Calculations on Al4CO4 (space group Cmc21, orthorhombic) (-0.5% isotropic strain within the (001) plane) with HISS yield a calculated minimum direct band gap of 6.022 eV.

Experimentally, RuGe (P213) has a band gap of 0.15 eV (B20 cubic, ceramic, electrical resistivity). Calculations on B20 RuGe (space group P213, cubic) with HSE06 (remark: doubtful) yield a calculated minimum direct band gap of 0.675 eV.

With r²SCAN0, we obtain for K3GeSe3 (space group C2/m, monoclinic) (-2.4% isotropic strain within the (010) plane) a calculated minimum direct band gap of 3.792 eV.

With HSE06, we obtain for ScAlPAs (space group R3m, rhombohedral) (+0.5% isotropic strain within the (11-20) plane) a calculated minimum direct band gap of 2.199 eV.

Calculations on YAlN2 (space group P3m1, trigonal) with rSCAN yield a calculated minimum direct band gap of 2.954 eV.

With HSE06, we obtain for Tl3TaSe4 (space group I-43m, cubic) a calculated minimum direct band gap of 3.005 eV.

With r2SCAN, we obtain for KRbCdZn2Se4 (space group Cm, monoclinic) a calculated minimum direct band gap of 1.882 eV.

Calculations on a free-standing 2D crystal of Pb2Bi2S5 (180°-twisted bilayer, S-on-S stacking) with HSE06 yield a calculated minimum direct band gap of 1.426 eV.

With PBEsol, we obtain for Cu2BeSiS3Se (space group Cm) a calculated minimum direct band gap of 1.276 eV.

Calculations on GeSb4STe6 (space group P-3m1, trigonal) with TASK yield a calculated minimum direct band gap of 0.527 eV.

Calculations on Cs2PbTe2 (space group Ibam) (+2.4% biaxial strain in the (001) plane) with B1WC yield a calculated minimum direct band gap of 2.289 eV.

Calculations on MgSnSiO5 (space group Cc, monoclinic) with HSE06 yield a calculated minimum direct band gap of 5.114 eV.

With r²SCAN+D3(BJ), we obtain for ordered Hf0.5Zr0.5S1.5Se0.5 (space group Pm, monoclinic) a calculated minimum direct band gap of 1.259 eV.

With r²SCANh, we obtain for ordered Rb0.75K0.25I (space group Cmmm, orthorhombic) (-3% isotropic strain within the (001) plane) a calculated minimum direct band gap of 5.021 eV.

With PBEsol+D3, we obtain for Ga2SSe2 (space group Imm2) (+2% biaxial strain in the (001) plane) a calculated minimum direct band gap of 1.208 eV.

Calculations on PbCdBr2I2 (space group C2/m, monoclinic) with vdW-DF3-opt2 yield a calculated minimum direct band gap of 2.579 eV.

Calculations on Li3NbO4 (space group I4/mmm, tetragonal) (at 3 GPa) with DSH yield a calculated minimum direct band gap of 3.594 eV.

With M06-HF, we obtain for RbCN (space group Pmmn) a calculated minimum direct band gap of 12.99 eV.

Measurements on MgSiN2 (Pna21) find a smallest direct gap of 6.35 eV (film, optical transmittance). With M05, we obtain for orthorhombic MgSiN2 (space group Pna21) (+2.4% uniaxial strain along [100], other dimensions held) a calculated minimum direct band gap of 7.091 eV.

With HSE06, we obtain for SrMoO4 (space group Cmcm, orthorhombic) a calculated minimum direct band gap of 5.418 eV.

Calculations on Hf2NbV5S12 (space group P1, triclinic) (+3.6% isotropic strain within the (001) plane) with HSE06 yield a calculated minimum direct band gap of 1.430 eV, a strain energy of 16.82 meV per atom and an avg. in-plane stress (+ = tension) of 3.414 GPa.

With HSE06, we obtain for CsBe4P3 (space group P4/mmm, tetragonal) a calculated minimum direct band gap of 1.610 eV.

Calculations on Na2LiInBr2Cl4 (space group P1, triclinic) (uniaxial [100] strain of -0.8%) with HSE06 yield a calculated minimum direct band gap of 4.674 eV.

Calculations on Ga7P3As2Sb2 (space group R3m) with HSE06 yield a calculated minimum direct band gap of 0.288 eV.